Calculated properties

NaCdAsO4 (space group I-4) / PBEsol / ΔEf -1.41 eV atom⁻¹
Hf3Ta2NbC6 (space group P-3m1) / mBEEF (remark: doubtful: it includes the strain energy of another functional's geometry) / ΔEf -0.85 eV atom⁻¹
GaSiO3 (space group I4_1/a), spin-restricted / r2SCAN / ΔEf -2.39 eV atom⁻¹
Ir2S2BrCl (space group Pmm2) / r2SCAN+rVV10 / ΔEf -0.52 eV atom⁻¹
NbMo3CN3 (space group P3m1) / r2SCAN / ΔEf -0.63 eV atom⁻¹
Fe7Al3 (space group C2/m) / r2SCAN / ΔEf -0.17 eV atom⁻¹
MgFeP2O7 (space group P-1) / r2SCAN+U / ΔEf -2.55 eV atom⁻¹
Sc3Al8Ge (space group Pmmm), no spin / r2SCAN / ΔEf -0.45 eV atom⁻¹
ilmenite CdTiO3 / r2SCANh / ΔEf -2.57 eV atom⁻¹; vs experiment: formation enthalpy -1231 kJ/mol (298 K, Barin's thermochemical tables)
ZnAl2SnO6 (space group R3), R3-type order, 77% pairs of dissimilar atoms / PBEsol / ΔEf -2.34 eV atom⁻¹
BaGa4Si3 (space group P4/mmm) / PBEsol / ΔEf -0.17 eV atom⁻¹
Hf6RuIn2 (space group P-62m) / r2SCAN / ΔEf -0.30 eV atom⁻¹